Calculated properties

We ran HSE06+D3(BJ) on InGaS3 in P21/m (with the lattice vectors of InGaSe3) and found that its calculated lowest direct band-gap energy E_dir is 1.826 eV. Measurements on unstrained InGaS3 (P61) find a band gap of 2.73 eV (imaging spectroscopic ellipsometry). We ran DD-r²SCANH on calcium metatantalate in C2/m and found that its calculated lowest direct band-gap energy E_dir is 7.100 eV. We ran PBEsol on Y6ScInN8 in C2/m ((001) biaxial strain, ε = -1%) and found that its calculated lowest direct band-gap energy E_dir is 0.627 eV. When SiH in P-3m1 is calculated with HSE06, the calculated lowest direct band-gap energy E_dir is 2.947 eV. When RbKCl2F12 in R-3 ((11-20) biaxial strain, ε = +2%) is calculated with HSE06, the calculated lowest direct band-gap energy E_dir is 4.659 eV. We ran DD-RSH-CAM on magnesium metagermanate in P21/m and found that its calculated lowest direct band-gap energy E_dir is 7.808 eV. When MgGeO3 (Pbca) is measured, the optical gap is 5.68 eV (polycrystal, 295 K, diffuse reflectance). We ran GW (G₀W₀@PBEsol) on C2N2S3 in Pnma (at 8 GPa) and found that its calculated lowest direct band-gap energy E_dir is 3.799 eV. When HfZr2Pt4Bi4 in I-42m is calculated with HSEsol, the calculated lowest direct band-gap energy E_dir is 1.061 eV. When HfPt2S3Se3 in P3m1 is calculated with vdW-DF, the calculated lowest direct band-gap energy E_dir is 0.984 eV. When galena (PbS) in Fm-3m (+1.5% shear strain between [110] and [001]) is calculated with mBEEF, the calculated lowest direct band-gap energy E_dir is 0.795 eV. As measured, unstrained PbS (rocksalt, Fm-3m) has a smallest direct gap of 0.41 eV (300 K, direct). We ran r²SCAN+rVV10 on Pb2Sn6Se7S in Cm (+2% biaxial strain in the (010) plane, other dimensions held) and found that its calculated lowest direct band-gap energy E_dir is 0.882 eV. We ran r²SCAN on Be3Mg3S5Te in P3m1 and found that its calculated lowest direct band-gap energy E_dir is 2.372 eV.